First-principles data

Crystal & Space group & Case & lab value & Method & Remark & Result \\
\hline
P-3m1 Ti2O(01-11) on P41212 MgAs4(103) & - & - & - & r2SCAN+rVV10 & this method failed a lab check: work of separation & work of separation (WoS) 2.32 J m-2 \\
a-Si0.69B0.24Al0.07O1.845 & - & - & - & DFT-r2SCAN & a learned potential made the glass & static k value 4.03 \\
Sr2Au3Al & Pmm2, #25 & - & - & DFT-r2SCAN & - & calculated band-gap energy 0.00 eV \\
RbZr2OTe2 & Amm2, #38 & - & - & r2SCAN+rVV10 & - & formation energy per atom -1.72 eV atom⁻¹ \\
Ba3Sr4(BO3)3F5 & P6_3mc, #186 & - & - & DFT-r2SCAN & has imaginary modes & min. phonon freq. (imag. as negative) -93 cm^-1; high-frequency edge of the phonon DOS 1321 cm^-1; highest LO phonon frequency at Γ 1321 cm^-1 \\
YCu6In6 & Immm, #71 & - & - & DFT-r2SCAN & - & imaginary part of the interband dielectric function at 3 eV 15; imaginary part of the interband dielectric function at 5 eV 5.7 \\
hexagonal C(0001) on top of MgAu(110) & - & - & - & r2SCAN+rVV10 & - & work of separation (WoS) 0.38 J m-2; shortest film–substrate distance 3.37 Å; work function difference (film minus the substrate) 0.14 eV \\
TlAlTiO4 & Imm2, #44 & - & - & DFT-r2SCAN & - & hull distance 49 meV per atom; cohesion energy 5.84 eV atom⁻¹; D_calc 4.78 g/cm3; heat of formation with spin-orbit effects included -2.713 eV atom⁻¹ \\
RbNa2Tl3I6 & C2/m, #12 & - & - & DFT-PBEsol & - & harmonic mean of the directional hole effective masses 0.781 m₀ \\
BeZnI4 & I222, #23 & - & - & DD-RSH-CAM & - & calculated width of the largest electronic gap close to EF 5.668 eV; calculated occupied-unoccupied gap 5.668 eV \\
InGa4Al & C2/m, #12 & - & - & DFT-r2SCAN & - & electric field gradient Vzz at In 2.30 ×10²¹ V/m²; EFG asymmetry parameter η at the In site 0.29; absolute value of eQV_zz/h at the indium nucleus 42.9 MHz; highest zero-field quadrupole resonance frequency of the In nuclei 7.09 MHz; electric field gradient Vzz at Al 0.29 ×10²¹ V/m²; EFG asymmetry parameter η at the Al site 0.99 \\
ThSe2I2 & C2/m, #12 & - & - & r2SCAN+rVV10 & - & Pugh ratio (K/G) 2.02; longitudinal sound velocity vL 2.05 km s⁻¹; transverse sound velocity 1.12 km s⁻¹; average sound velocity 1.25 km s⁻¹; Debye characteristic temperature 111 K; minimum lattice thermal conductivity κ_min 0.21 W/(m K) \\
titanite-type CaGe2O5 & C2/c, #15 & oxygen vacancy, atomic position 4e: 0, 0.07, 0.25 & - & r2SCAN with HSE06 band edges & further charges may be stable & (0/+2) level relative to the valence band maximum 2.90 eV; (0/+2) level's depth below the conduction band minimum 1.73 eV; (−2/0) level relative to the valence band maximum 4.13 eV; (−2/0) level's depth below the conduction band minimum 0.49 eV \\
CuCr2S3Br & R-3m & - & - & r2SCAN+rVV10 & - & calculated band-gap energy 0.42 eV \\
C22H17As & P2_1, #4 & - & - & r2SCAN+SOC & - & valence-band spin splitting Δv 0.00 meV; conduction-electron spin splitting 0.00 meV \\
half-Heusler ScNiSb & F-43m, #216 & p-type carriers & - & HSE06+SOC & - & thermopower at 600 K for a doping level of 1e+18 cm⁻³ 100 μV/K; thermopower at 600 K for a doping level of 1e+19 cm⁻³ 296 μV/K; thermopower at 600 K for a doping level of 1e+20 cm⁻³ 175 μV/K; thermopower at 600 K for a doping level of 1e+21 cm⁻³ 58 μV/K \\
Ti2VO3(PO4) & P1, #1 & - & - & r2SCAN+U & - & hull distance 57 meV per atom; D_calc 3.67 g/cm3 \\
In2PuO6 & P4_2/mnm, #136 & - & - & DFT-r2SCAN & - & Nv at 300 K 5.2e+20 cm^-3; splitting between the top valence band and the next same-spin band 0.00 eV; absolute energy difference between the majority- and minority-spin VBMs 0.77 eV \\
C11H7O3Re & P-1, #2 & - & - & r2SCAN+rVV10 & - & hull distance 266 meV per atom; cohesion energy 5.54 eV atom⁻¹; D_calc 2.61 g/cm3; heat of formation with spin-orbit effects included -0.188 eV atom⁻¹ \\
K2BaIrO5 & Immm, #71 & - & - & LAK & - & density of states within about 0.2 eV of the Fermi energy 0.655 states/eV per atom \\
Hg2Zn3S4Se(010) surface & Cm, #8 & 7.9 Å thick film & - & DFT-r2SCAN & - & surface EA 4.25 eV \\
calcium orthovanadate & C2/m, #12 & - & Ca3V2O8 (R3c): optical gap = 3.55 eV (powder, UV-vis diffuse reflectance onset) & DFT-HSE06 & - & calculated band-gap energy 5.12 eV \\
CaCoH3(210) surface & Pm-3m, #221 & - & - & DFT-r2SCAN & - & surface energy per unit area 1.32 J m-2 \\
NaSbF6 & Fm-3m & (210) surface & - & DFT-r2SCAN & perhaps lowered by a distortion & surface energy per unit area 0.18 J m-2 \\